Formula	Symmetry	Case	Functional	Remark	Result	measured
O<sub>6</sub>RuSrTa (0001) surface	P312, #149	terminated by a half layer of Sr over 3 O	DFT-r2SCAN	-	outer atoms move out from slab middle (Sr) -0.49 Å	-
BrCuP<sub>4</sub>S<sub>3</sub>	Cmce, #64	-	r²SCAN+rVV10	-	mean Bader basin volume (Cu) 14.2 Å³; mean Bader basin volume (P) 19.3 Å³; mean Bader basin volume (S) 28.0 Å³; mean Bader basin volume (Br) 33.5 Å³	-
non-crystalline 52.3Al<sub>2</sub>O<sub>3</sub>–23.4GeO<sub>2</sub>–20.3CaO–3.9B<sub>2</sub>O<sub>3</sub> (mol%)	-	-	r²SCAN with HSE06's shift	a learned potential made the glass	calculated Tauc gap 5.011 eV; refractive index at 633 nm 1.681	-
MoO<sub>2</sub> (molybdenum(IV) oxide)	Fm-3m, #225	evaluated at temperature T = 600 K	r²SCAN+U	-	frequency below which heat is carried (50%) 145 cm-1; frequency below which heat is carried (90%) 474 cm-1	-
Ca<sub>3</sub>SrTe<sub>4</sub>	Cmmm, #65	strontium self-interstitial	r²SCAN+rVV10 with HSE06 band edges	further charges may be stable	transition level above valence band (+2/+1) 2.14 eV; transition level below conduction band (+2/+1) 0.17 eV; transition level above valence band (+1/0) 2.27 eV; transition level below conduction band (+1/0) 0.04 eV	-
AuBr<sub>6</sub>CuNa<sub>2</sub>	P1, #1	-	r²SCAN+rVV10	-	field gradient Vzz (Cu) -3.94 ×10²¹ V/m²; field gradient's asymmetry (Cu) 0.63; quadrupole coupling size (Cu) 21.0 MHz; highest NQR line (Cu) 11.2 MHz	-
BaLa<sub>2</sub>Se<sub>4</sub>	Cmcm, #63	evaluated at temperature T = 600 K	r²SCAN+rVV10	-	median free path (heat carriers) 2.9 nm; median speed (heat carriers) 1.6 km/s; median lifetime (heat carriers) 2.0 ps	-
Au<sub>2</sub>BiPd<sub>5</sub>	I4/mmm, #139	-	DFT-r2SCAN	-	states at the Fermi level per eV per atom of its element (Pd 4d) 0.45; states at the Fermi level per eV per atom of its element (Au 5d) 0.14; states at the Fermi level per eV per atom of its element (Bi 6s) 0.067; states at the Fermi level per eV per atom of its element (Bi 6p) 0.65	-
HfIrV	Imma, #74	-	DFT-r2SCAN	-	resistivity times mean free path along worst axis 16.7 ×10⁻¹⁶ Ω m²	-
MgSSeZn	R3m, #160	-	DFT-r2SCAN	signs depend on the cell's orientation	ions' part of the Pockels coefficient (r22) 0.01 pm/V; ions' part of the Pockels coefficient (r33) -0.09 pm/V; ions' part of the Pockels coefficient (r13) -0.15 pm/V; ions' part of the Pockels coefficient (r51) 0.17 pm/V	-
1:2 ordered perovskite barium magnesium niobium oxide	-	nitrogen-for-oxygen substitution, 3e site at (0.5, 0, 0), most favorable growth conditions for the defect	r²SCAN with HSE06 band edges	-	formation energy with Fermi level at valence band top (charge 0) 2.06 eV; formation energy with Fermi level at valence band top (charge -1) 3.83 eV	-
Ba<sub>2</sub>O<sub>2</sub>Se<sub>2</sub>Sn	I4/mmm, #139	-	DFT-r2SCAN	-	mean phonon frequency (Ba) 100 cm-1; mean phonon frequency (Sn) 153 cm-1; mean phonon frequency (O) 277 cm-1; mean phonon frequency (Se) 138 cm-1	-
Ag<sub>2</sub>O<sub>3</sub> (disilver trioxide)	Fdd2, #43	(100) biaxial strain, ε = -2%	GW (G₀W₀@HSE06)	-	calculated band gap 1.87 eV	-
BaPbTi2O6	Amm2	-	DD-r²SCANH with spin-orbit coupling	-	calculated band gap 3.60 eV	-
Co<sub>4</sub>NiTa	F-43m, #216	-	optB88-vdW	-	density of states within about 0.2 eV of the Fermi level 1.792 states/eV per atom; spin polarisation near the Fermi level -65.69 %; largest spin moment on one atom 0.951 μB	-
Pm6CrSi2S14	P1	-	DFT-r2SCAN	-	nearest neighbours (Si–S) 2.09 Å; nearest neighbours (Cr–S) 2.48 Å; nearest neighbours (Pm–S) 2.79 Å	-
Sr3BiN	Pm-3m	interstitial Sr	r²SCAN+rVV10 with HSE06 band edges	further charges may be stable	transition level above valence band (+2/+1) 0.90 eV; transition level below conduction band (+2/+1) 0.02 eV; transition level above valence band (+1/0) 0.92 eV; transition level below conduction band (+1/0) 0.01 eV	-
AgCl<sub>8</sub>H<sub>2</sub>Pb	P-1, #2	-	r²SCAN+rVV10 shifted to the HSE06 gap	-	refractive index at 589 nm (at 27° from b) 1.94; refractive index at 589 nm (nearly perpendicular to the ab plane) 2.08; refractive index at 589 nm (at 32° from a) 2.26	-
AlCdLuSe<sub>3</sub>Te	P1, #1	-	DFT-PBEsol	-	calculated band gap 1.49 eV	-
AlF<sub>6</sub>Fr<sub>2</sub>Na	R-3m, #166	-	DFT-r2SCAN	-	electrons per atom (filled shells, Al 3p) 0.5; band centre from the valence band top (filled shells, Al 3p) -2.80 eV; electrons per atom (filled shells, F 2p) 5.8; band centre from the valence band top (filled shells, F 2p) -1.24 eV	-
Mn6In2O9	P-31m	-	DFT-r2SCAN	-	density 5.87 g/cm³; energy above competing phases 84 meV/atom; cohesive energy 4.74 eV/atom	-
Hf3MnFe2	P4/mmm	-	DFT-r2SCAN	-	resistivity times mean free path along worst axis 47.6 ×10⁻¹⁶ Ω m²	-
In<sub>2</sub>Rh<sub>2</sub>Sn	P-3m1, #164	(0001) biaxial strain, ε = -3%	optB86b-vdW	-	density of states within about 0.2 eV of the Fermi level 0.419 states/eV per atom; mean in-plane stress, positive in tension -5.661 GPa	-
Ag<sub>2</sub>O<sub>4</sub>P	P-1, #2	-	DFT-r2SCAN	-	distance to the next valence band of its spin 0.06 eV	-
double perovskite O<sub>6</sub>SbSmSr<sub>2</sub>	-	zirconium-for-samarium substitution	DD-RSH-CAM	4f levels left out	transition level above valence band (+1/-1) 5.68 eV; transition level below conduction band (+1/-1) 1.49 eV	-
BaCuO<sub>3</sub>Sr	Imm2, #44	-	DFT-r2SCAN	-	shear modulus 48.6 GPa; Young's modulus 125 GPa; Poisson ratio 0.29; density 5.89 g/cm³; hydrostatic bulk modulus 97.3 GPa; universal anisotropy index 0.15	-
Cu<sub>6</sub>GeSi	P4/mmm, #123	-	DFT-r2SCAN	metallic, and in good metals electrons carry most of the heat	bulk over shear modulus 2.65; longitudinal sound speed 5.24 km/s; transverse sound speed 2.63 km/s; mean sound speed 2.95 km/s; Debye temperature 383 K; minimum lattice thermal conductivity 1.1 W/(m K)	-
PtSn(10-11) grown on Ti<sub>2</sub>Se(010)	-	-	r²SCAN+rVV10	-	work of separation 2.84 J/m²; shortest distance across 2.49 Å; contact potential 1.16 eV	-
hexagonal cadmium(II) telluride (21-30) surface	-	terminated by CdTe over CdTe, from the bulk band edges	DFT-HSE06	-	surface electron affinity 4.10 eV	CdTe (F-43m): surface electron affinity 4.28 eV
Ba2CaIn2P4	C2/m	-	DFT-HSE06	-	calculated band gap 1.14 eV	-
C<sub>6</sub>H<sub>5</sub>O<sub>3</sub>PSn (tin(II) phenylphosphonate)	Cc, #9	-	r²SCAN+rVV10 and r²SCAN	-	elastic constant (C46) -6.0 GPa	-
LaO<sub>6</sub>SrTi<sub>2</sub>	I-42m, #121	-	r²SCAN+U	-	interband ε2 (0.5 eV) 1.2; interband ε2 (0.75 eV) 0.67; interband ε2 (1 eV) 0.62; interband ε2 (1.25 eV) 0.46; interband ε2 (1.5 eV) 0.37; interband ε2 (2 eV) 0.55	-